{"formula": "tetragonal Ga₄Rh₅W", "sg": "P4/mmm, no. 123", "xc": "r2SCAN meta-GGA", "cell volume per atom [Å3/atom]": 14}
{"formula": "orthorhombic Rh₃AsP", "sg": "I2₁2₁2₁, no. 24", "case": "+0.8% biaxial strain in the (100) plane", "xc": "BEEF-vdW", "cell volume per atom [Å3/atom]": 15}
{"formula": "ZrGe2", "sg": "Fddd", "xc": "MACE-MPA-0 (machine-learned potential)", "cell volume per atom [Å3/atom]": 18, "experiment": "ZrGe2 (Cmcm): volume = 17.78 Å³/atom (diffraction)"}
{"formula": "monoclinic GaPt₂Mg₃Ca₂", "sg": "Cm, no. 8", "xc": "r2SCAN meta-GGA", "cell volume per atom [Å3/atom]": 22}